Simulation summary

[optPBE-vdW] Ir2NiAg2 (R-3m, #166): V/N = 15.2 Å3/atom
[r2SCAN] LaCeY2N4 (P2/m, #10): V/N = 16.1 Å3/atom
[vdW-DF2] AgInTe2 (I-42m, #121), (110) in-plane biaxial strain of -0.5%: V/N = 39.6 Å3/atom [experiment: unstrained AgInTe2 (I-42d): volume = 33.02 Å³/atom (diffraction)]
[r2SCAN] Mg3Pd12Te (P4/mmm, #123): V/N = 15.5 Å3/atom
[r2SCAN] ordered Sr0.7Ca0.3 (C2/m, #12): V/N = 51.8 Å3/atom
[PBEsol] Nb5Co2 (I4/mmm, #139): V/N = 15.4 Å3/atom
[revM06] ordered Mg0.5Hg0.5S (P-4m2, #115), [100] axis strained uniaxially by -2%: V/N = 24.1 Å3/atom
[CHGNet 0.3.0+D3(BJ) (machine-learned potential)] 2H-ScCuO2 (P63/mmc): V/N = 12.7 Å3/atom [experiment: volume = 12.74 Å³/atom (290 K, diffraction)]
[r2SCAN] Fe2PtGa (P4/mmm, #123): V/N = 13.4 Å3/atom
[HSE06] RhNi3Cu4 (I4/mmm, #139), external pressure of 20 GPa: V/N = 10.8 Å3/atom
[HSE06] BiInO3 (R3c): V/N = 14.6 Å3/atom [experiment: BiInO3 (Pna21): volume = 13.99 Å³/atom (diffraction)]
[r2SCAN] ordered Cd0.5Hg0.5S (C2, #5), (010) in-plane biaxial strain of -1.2%: V/N = 22.5 Å3/atom